Simulation summary

[PBEsol+DMFT at 600 K] TlFeO3 (Pnma), double counting: following, kelvin: 600: relative spectral weight of the magnetic ions at the poorer edge of that gap = 0.0 %
[r²SCAN+D3(BJ)] wurtzite boron phosphide (P63mc): average volume per atom = 11 Å^3/atom [experiment: BP (F-43m): volume = 11.77 Å³/atom (diffraction)]
[r²SCAN+rVV10] CaHgOBr2 (P21/m): formation enthalpy = -1.7 eV atom⁻¹
[r²SCAN+rVV10] Cs6Ni2O7 (P-1): crystallographic density D_x = 5.12 g/cm³, E_compound − E_competing phases = 25 meV atom⁻¹, atomisation energy per atom = 3.61 eV atom⁻¹